{"formula": "FeCl₂", "sg": "P2₁", "xc": "rVV10", "remark": "not the ground state", "average volume per atom [Å^3/atom]": 21.2, "experiment": "FeCl2 (R-3m): volume 21.91 Å³/atom (diffraction)"}
{"formula": "Pb₃SeTe₂", "sg": "Immm", "xc": "DFT-r2SCAN", "average volume per atom [Å^3/atom]": 33.1}
{"formula": "Ba₂Ag", "sg": "P3̄m1", "xc": "DFT-HSE06", "average volume per atom [Å^3/atom]": 54.1}
{"formula": "Ni₇O₈", "sg": "Fm3̄m", "xc": "DFT-r2SCAN", "average volume per atom [Å^3/atom]": 9.4}
{"formula": "Zr₇Co₂Pd₂", "sg": "Imm2", "xc": "DFT-r2SCAN", "average volume per atom [Å^3/atom]": 19.5}
{"formula": "HfSi3O8", "sg": "C2/m", "xc": "optB88-vdW", "average volume per atom [Å^3/atom]": 9.0}
{"formula": "Ta₄Mo", "sg": "R3̄m", "xc": "DFT-r2SCAN", "average volume per atom [Å^3/atom]": 17.5}
{"formula": "Al3Ga5N4P4", "sg": "P1", "xc": "DFT-PBEsol", "remark": "doubtful: it relaxed to a cell whose proportions differ from the given one's by over 8%", "average volume per atom [Å^3/atom]": 15.1}